DFT results

Within r2SCAN, MgCoGe (P4/nmm) is found to have a rms displacement along one axis at 0 K (Mg) of 0.057 Å, a rms displacement along one axis at 0 K (Co) of 0.040 Å and a rms displacement along one axis at 0 K (Ge) of 0.039 Å. Within r2SCAN, CaCuSi4O10 (P4/ncc) (at 300 K) is found to have an isochoric heat capacity of 2.12 MJ/(m³ K). B31 manganese monophosphide was studied in r²SCAN+rVV10, where its largest atomic moment equals 2.19 μB, its magnetisation equals 0.00 T, its size of the spin polarisation at Fermi level equals 0.00 % and its lead of parallel spins over the best other order equals -20.8 meV per magnetic atom. As measured, MnP (Pnma) has an ordered moment of 1.3 μB (for Mn) and a saturation moment per atom of 0.65 μB (saturation moment per Mn atom). Within r²SCAN+rVV10, MgSO3·6H2O (R3) is found to have an elastic constant (C11) of 72.3 GPa, an elastic constant (C12) of 40.8 GPa, an elastic constant (C13) of 28.2 GPa, an elastic constant (C33) of 32.1 GPa, an elastic constant (C44) of 10.3 GPa and an elastic constant (C14) of -1.2 GPa. Within r²SCAN+rVV10, Ar (110)/rhombohedral Al2O3 (01-12), fit 3 is found to have a work of separation of 0.206 J/m², a shortest distance across of 2.90 Å and an interface dipole of -0.573 eV. Within HSE06, C10H11NO2 (P2_1) is found to have a calculated least direct gap of 4.56 eV and a calculated band gap with spin-orbit coupling of 4.49 eV. cesium hexaiodohafnate (Fm-3m) was studied in r²SCAN+rVV10 shifted to the HSE06 gap, where its refractive index at long wavelengths equals 2.08, its electronic permittivity equals 4.34, its refractive index at 589 nm equals 2.21, its Abbe number equals 9.7, its onset of direct absorption at 1 per μm equals 3.20 eV and its calculated onset above band gap equals 0.17 eV. Rb2KNa3Br6 (C2/m) was studied in r²SCAN+rVV10, where its quadrupole coupling size (K) equals 1.48 MHz and its highest NQR line (K) equals 0.751 MHz. A Ni_Al center in BaSr2AlO4F (I4/mcm) (in the growth that favours it most) was studied in r²SCAN with HSE06 band edges, where its formation energy with Fermi level at valence band top (charge 0) equals 0.07 eV, its formation energy with Fermi level at valence band top (charge -1) equals 2.77 eV, its formation energy with Fermi level at valence band top (charge -2) equals 7.29 eV and its formation energy with Fermi level at valence band top (charge -3) equals 12.84 eV. Sr3PtIn (C2/m) was studied in r2SCAN, where its permittivity at 633 nm (ε1) equals -4.7 and its permittivity at 633 nm (ε2) equals 12. MnGe2F6 (C2/c) was studied in r²SCAN+U+rVV10, where its field gradient Vzz (Mn) equals 5.24 ×10²¹ V/m², its field gradient's asymmetry (Mn) equals 0.45, its quadrupole coupling size (Mn) equals 41.8 MHz, its highest NQR line (Mn) equals 12.1 MHz, its field gradient Vzz (Ge) equals -19.1 ×10²¹ V/m² and its field gradient's asymmetry (Ge) equals 0.16. Na2NiZnO4 (P2/m) (+1.2% uniaxial strain along [100]) was studied in HSE06, where its energy relative to the unstrained cell equals 0.945 meV/atom and its uniaxial stress, positive in tension equals 2.471 GPa.